First-principles data

Calculations on orthorhombic Ti6Pd5Ge [Cmmm] with r2SCAN meta-GGA yield a states at the Fermi level per eV per atom of its element (Ti 3d) of 1.05, a states at the Fermi level per eV per atom of its element (Pd 4d) of 0.24, a states at the Fermi level per eV per atom of its element (Ge 4s) of 0.027 and a states at the Fermi level per eV per atom of its element (Ge 4p) of 0.19.
Calculations on trigonal Ta2Sn3Se10 [P-3m1] with rev-vdW-DF2 yield a computed band gap of 0.00 eV.
Calculations on Ta2Ir2GaSb [I-42d] (at 600 K) with r2SCAN meta-GGA yield a frequency below which heat is carried in 100 nm grains (50%) of 83 cm-1 and a frequency below which heat is carried in 100 nm grains (90%) of 144 cm-1.
Calculations on RbCdBr3 [Pnma] with r²SCAN+rVV10 yield a formation energy of -1.46 eV per atom. In the lab, it shows a formation enthalpy of -727 kJ/mol, or -1.507 eV per atom (by solution calorimetry).
Calculations on monoclinic ordered Mg0.2Zn0.8O [C2/m] with DFT (PBEsol) yield a lowest optical phonon at the zone centre (negative if imaginary) of 122.1 cm⁻¹, a mean electronic relative permittivity of 4.910, a mean lattice thermal conductivity at 300 K of 6.933 W/(m K), a mean lattice thermal conductivity at 300 K with a single isotope of each element of 6.987 W/(m K) and a long-wavelength refractive index (mean over directions) of 2.216.
Calculations on orthorhombic MnSO4 [Cmcm] with r²SCAN+U yield an electron density of states mass of 0.54 m_e, an effective density of conduction states at 300 K of 1e+19 per cm³, a distance to the next conduction band of its spin of 0.24 eV, a hole mass of 5.3 m_e, a hole density of states mass of 14 m_e and an effective density of valence states at 300 K of 1.4e+21 per cm³.
Calculations on YNiIn [Pnma] with r2SCAN meta-GGA yield a colour CIELAB (L*) of 79, a colour CIELAB (a*) of 1, a colour CIELAB (b*) of 3 and a colour CIELAB (C*) of 3.
Calculations on Sc7InN8 [I4/mmm] with DFT (PBEsol) yield a shear modulus (Hill average) of 152.0 GPa, a Young's modulus (Hill average) of 366.8 GPa, an elastic constant C11 of 397.2 GPa, an elastic constant C12 of 113.9 GPa, an elastic constant C13 of 115.2 GPa and an elastic constant C33 of 390.4 GPa.